According to PBEsol+DMFT, the (110) surface plane of tetragonal Ti4IrCo (space group P4/mmm, #123) (slab thickness = 8.5 Å) has an electronic specific-heat coefficient γ of 23.544 mJ/(mol K²). According to PBEsol+DMFT at 600 K with a fixed double counting, monoclinic NaFe4Sb12 (space group Cm, #8) has a minimum of the magnetic-ion character at the VBM and at the CBM (DMFT, 0 if gapless or if the gap is set by a wide band) of 0.00 % and an electronic heat capacity coefficient by DMFT of 83 mJ/(mol K²). Experiment gives NaFe4Sb12 (Im-3) a Sommerfeld coefficient of 145 mJ/(mol K²) (below 14 K, from the heat capacity, on a polycrystal). At the DFT-r2SCAN level, triclinic BaSr2Ge3O9 (space group P-1, #2) shows a phonon contribution to the entropy (T = 50 K) of 34 J/(mol K), a phonon contribution to the entropy (T = 100 K) of 106 J/(mol K), a phonon contribution to the entropy (T = 200 K) of 240 J/(mol K), a phonon contribution to the entropy (T = 298 K) of 346 J/(mol K), a phonon contribution to the entropy (T = 600 K) of 570 J/(mol K) and a phonon contribution to the entropy (T = 1000 K) of 752 J/(mol K). At the DFT-PBEsol level, cubic MoIr3 (space group Pm-3m, #221) shows a mean linear thermal expansivity at 300 K of 6.503 ppm/K, a Gruneisen gamma at 300 K of 2.556, a heat capacity at constant pressure (300 K) of 98.80 J/(mol K) and an entropy at 298.15 K of 136.68 J/(mol K).